First-principles data

- orthorhombic In5NP4 (Imm2): PET-MAD-S 1.6 (machine-learned potential) θD from the mean sound velocity 303.2 K
- tetragonal KBa2Cr2F11 (I4/mmm): HSE06 size of the largest magnetic moment inside any chromium atomic sphere 2.40 μ_B
- orthorhombic SrPdCu (Pnma): r2SCAN modulus of rigidity (G) 25 GPa, elastic modulus (E) 66 GPa
- orthorhombic Sc6Ni2Al (Immm): r2SCAN imaginary part of the interband dielectric function at 0.5 eV 62, imaginary part of the interband dielectric function at 0.75 eV 44, imaginary part of the interband dielectric function at 1 eV 43, imaginary part of the interband dielectric function at 1.25 eV 36, imaginary part of the interband dielectric function at 1.5 eV 28, imaginary part of the interband dielectric function at 2 eV 18
- tetragonal CuZn2SbSe4 (I-42m): r2SCAN+rVV10 shifted to the HSE06 gap long-wavelength index of refraction 3.16, high-frequency dielectric constant ε∞ 9.96, index of refraction at 589 nm 3.28, long-wavelength birefringence 0.195, birefringence value (Δn) at λ = 589 nm 0.167, direct absorption onset at α = 1 μm⁻¹ 1.69 eV
- PdTeSe (P3m1): optB86b-vdW interlayer sliding barrier 17.58 meV Å⁻², barrier height for layer gliding (at the higher-barrier gap where there are two) 17.58 meV Å⁻²
- orthorhombic YNiS3 (Pnma), -2% (001) biaxial strain: PBEsol lattice constant a 6.721 Å, unit cell dimension b 8.710 Å, c lattice constant 5.817 Å, mass density 4.755 g/cc, mean NN distance 2.381 Å, shortest Ni–neighbor distance in the first coordination shell 2.280 Å
- orthorhombic RbMoF6 (Immm): r2SCAN+U shifted to the HSE06 gap theoretical E_onset − Eg 3.55 eV, direct absorption onset at α = 10 μm⁻¹ 5.81 eV, absorption coefficient at 589 nm from direct transitions 0.00 per μm, ideal solar cell efficiency η (thickness L = 0.5 μm, direct absorption) 0.5 %
- BTe (R-3m), electrons: r2SCAN+SOC thermopower at 900 K for a doping level of 1e+18 cm⁻³ -734 μV/K, thermopower at 900 K for a doping level of 1e+19 cm⁻³ -536 μV/K, thermopower at 900 K for a doping level of 1e+20 cm⁻³ -342 μV/K, thermopower at 900 K for a doping level of 1e+21 cm⁻³ -165 μV/K
- KAg2Be2F7 (R32): r2SCAN main component Vzz of the EFG tensor at K -3.40 ×10²¹ V/m², asymmetry parameter of the electric field gradient at K 0.00, size of the K NMR quadrupolar coupling CQ 4.95 MHz, highest K NQR frequency 2.48 MHz, main component Vzz of the EFG tensor at Ag -5.62 ×10²¹ V/m², asymmetry parameter of the electric field gradient at Ag 0.00
- monoclinic HfTi2Ni3PdAs4 (Pm): r2SCAN Hf 5d contribution to N(EF) in states per eV per Hf atom 0.19, Ti 3d contribution to N(EF) in states per eV per Ti atom 0.44, Ni 3d contribution to N(EF) in states per eV per Ni atom 0.17, Pd 4d contribution to N(EF) in states per eV per Pd atom 0.060, As 4s contribution to N(EF) in states per eV per As atom 0.004, As 4p contribution to N(EF) in states per eV per As atom 0.062
- Ca6AuIn2 (P42/mnm): r2SCAN main component Vzz of the EFG tensor at In -7.02 ×10²¹ V/m², asymmetry parameter of the electric field gradient at In 0.26, size of the In NMR quadrupolar coupling CQ 131 MHz, highest In NQR frequency 21.7 MHz
- monoclinic C16H6Cl2N4 (P21/c), 6 GPa: r2SCAN+D3(BJ) cell volume per atom 9.0 Å3/atom [measured: C16H6Cl2N4 (P21/c) at ambient pressure: volume = 11.69 Å³/atom (296 K, diffraction)]
- Sc2AlSnC (P4/mmm): r2SCAN modulus of rigidity (G) 68.3 GPa, elastic modulus (E) 170 GPa, Poisson's ratio 0.24, mass density 4.82 g/cc, hydrostatic bulk modulus 110 GPa, universal elastic anisotropy index 0.35
- Pnma Sb2Se3(100) on Fm-3m PbS(100): r2SCAN+rVV10 with HSE06 band edges VBO (Sb2Se3 − PbS) -1.03 eV
- cubic La12Fe6Ge (Im-3): r2SCAN La 5d orbital occupancy per atom 2.3, normalized first moment of the occupied La 5d projected density of states about EF -1.46 eV, La 4f orbital occupancy per atom 0.1, normalized first moment of the occupied La 4f projected density of states about EF -1.12 eV, Fe 3d orbital occupancy per atom 6.8, normalized first moment of the occupied Fe 3d projected density of states about EF -2.25 eV